## W in Im-3m
DFT (PBEsol) results
DOS within ~0.2 eV of EF: 0.450 states/eV per atom
mean Fermi speed: 8.213 10⁵ m/s
Voigt–Reuss–Hill shear modulus: 157.8 GPa
E_Hill: 407.6 GPa
elastic tensor component C11: 548.6 GPa
elastic tensor component C12: 215.8 GPa
observed: shear modulus 160 GPa (isotropic-solid value), Young's modulus 410 GPa (bcc, 293 K), C11 501 GPa (bcc, single crystal, 298 K), C12 198 GPa (cubic, single crystal, 293 K)

## CsCaAlF6 in F-43m
HSE06 hybrid DFT results
theoretical Eg (direct): 9.51 eV

## LiCaCrN3 in Cc
r2SCAN meta-GGA results
magnetic moment: 0.00 μB/atom

## NaCl-type lithium iodide, -0.75% biaxial strain in the (001) plane
GW (G0W0 from PBE) results
theoretical electronic band gap: 5.88 eV
observed: unstrained LiI (NaCl structure, Fm-3m): band gap 6.1 eV

## niobium-doped WS2 containing 10 mol% MoS2, with a dopant concentration of 10^20.55 cm⁻³, after growth in 10^−2 bar of hydrogen at 800 °C and anion share 1 followed by annealing at 500 °C
VASP (PBEsol) results
remark: hydrogen from H2 or its compound with the anion, whichever gives it the lower chemical potential
log₁₀ of the hole density in cm⁻³: 20.55
decimal logarithm of the solubility in atoms per cubic centimetre: 20.67
dopant chemical potential relative to saturation: -0.0759 eV

## Cs3AcI6 in R-3
DFT (PBE) results
theoretical electronic band gap: 4.04 eV

## RuB3 in P-6m2
PBEsol with the coupling to phonons results
γ: 7.84 mJ/(mol K²)

## wurtzite ZnO in P63mc, +1.5% uniaxial strain along [0001]
WC results
mean atomic volume: 12.0 Å³/atom
observed: unstrained ZnO (P63mc): volume 11.90 Å³/atom (293 K, diffraction)

## zinc-blende GaAs in F-43m
DFT (PBE) results
mean atomic volume: 23.7 Å³/atom
observed: volume 22.59 Å³/atom (diffraction)

## HfZrNb2N4 in Pmc21, 2 + 2 superlattice
PET-OMat-S (machine-learned potential) results
B0: 280 GPa

## K2NaMgH5 in P4/nmm
r2SCAN meta-GGA results
E_form: -0.29 eV per atom

## Sb2O2ICl in C2/m
HSE06 hybrid DFT results
theoretical electronic band gap: 3.11 eV

## Eu3In2C2 in I4/mmm
r2SCAN+U results
E(trivalent) − E(divalent): 0.68 eV per ion
volume reduction of the trivalent state relative to the divalent state: 13.9 %

## MgPdAl2 in Cmcm, no spin
r2SCAN meta-GGA results
E_form: -0.54 eV per atom

## AuCu I, +0.5% biaxial strain in the (001) plane
PBEsol+D3(BJ) results
mean atomic volume: 13.7 Å³/atom
observed: unstrained AuCu (P4/mmm): volume 14.39 Å³/atom (diffraction)

## Mn2TiBr6 in P-31m, double counting: following, kelvin: 600
PBEsol+DMFT at 600 K, paramagnetic results
DMFT band gap in the paramagnetic phase: 1.2 eV
max. long-lived local moment mz (DMFT, PM phase): 4.9 μ_B
largest unscreened (instantaneous) local moment along one axis within DMFT: 4.87 μ_B

## Li3V2O5 in Fddd
r2SCAN+U results
E_form: -2.46 eV per atom

## tin(II) sulfide (SnS) in P42/mmc
r2SCAN meta-GGA results
D_calc: 4.753 g/cc
⟨dNN⟩: 2.684 Å
cell length a: 3.663 Å
length of lattice vector c: 7.850 Å
average Sn-site bond length (4 nearest neighbors): 2.684 Å
observed: SnS (orthorhombic, Pnma): density 5.08 g/cm³

## CsCa(CO3)F in P-62m
r2SCAN meta-GGA results
E_form: -2.62 eV per atom

## ZrGa2Al in I4/mmm
r2SCAN meta-GGA results
rigidity modulus: 77 GPa
Young modulus: 186 GPa

## Sr2Au2Bi in P4/mbm
DFT (PBE) results
D_calc: 8.83 g/cc
energy relative to competing phases: 30 meV atom⁻¹
atomization energy per atom: 3.13 eV per atom
total DOS at the Fermi energy: 0.47 per eV per atom

## Hf5Sn2Te4S8 in C2/m
HSE06 hybrid DFT results
theoretical electronic band gap: 0.99 eV

## ilmenite cadmium titanium oxide in R-3
DFT-LDA results
E_form: -2.60 eV per atom
observed: formation enthalpy -1231 kJ/mol (298 K, Barin's thermochemical tables)

## (101) Mn4Cu3As4 surface in I-42m
BEEF-vdW, on RPBE's structures results
adsorption energy ΔE_ads of CH3 calculated with the BEEF-vdW functional: 0.94 eV

## EuLu2ZnAl2 in I4/mmm
r2SCAN meta-GGA results
D_calc: 7.50 g/cc
energy relative to competing phases: 36 meV atom⁻¹
atomization energy per atom: 3.61 eV per atom
total DOS at the Fermi energy: 0.59 per eV per atom

## Rb6Po2S in Pnma
r2SCAN+rVV10 results
magnetic moment: 0.00 μB/atom

## PbSb2O6-type strontium metaantimonate in P-31m
G0W0 with spin-orbit coupling results
theoretical electronic band gap: 5.69 eV
observed: band gap 5.0 eV (powder, optical)

## SrPt2Ga in R-3m, wavelength: 800, thickness: 10
PBEsol, from the optical spectrum results
conduction-electron plasma energy: 5.42 eV

## GdMoB2 in Pnma
r2SCAN meta-GGA results
max. atomic moment: 7.03 μ_B
saturation magnetic polarisation Js: 1.58 T
abs((N_↑ − N_↓)/(N_↑ + N_↓)) at EF: 6 %
energy gain of the FM state over the most stable alternative spin configuration: 8 meV per magnetic atom

## BAl2P2As in I-4m2
DFT (PBEsol) results
mean atomic volume: 18.0 Å³/atom

## Li2PtSb in F-43m, wavelength: 800, thickness: 10
PBEsol, for the best-conducting or the mean polarisation results
ħω_p of the lowest plasmon (most conductive polarisation or polarisation average): 1.98 eV

## AlBN2 in P-4m2, +3% biaxial strain in the (001) plane
GW (G0W0 from PBE) results
theoretical Eg (direct): 4.311 eV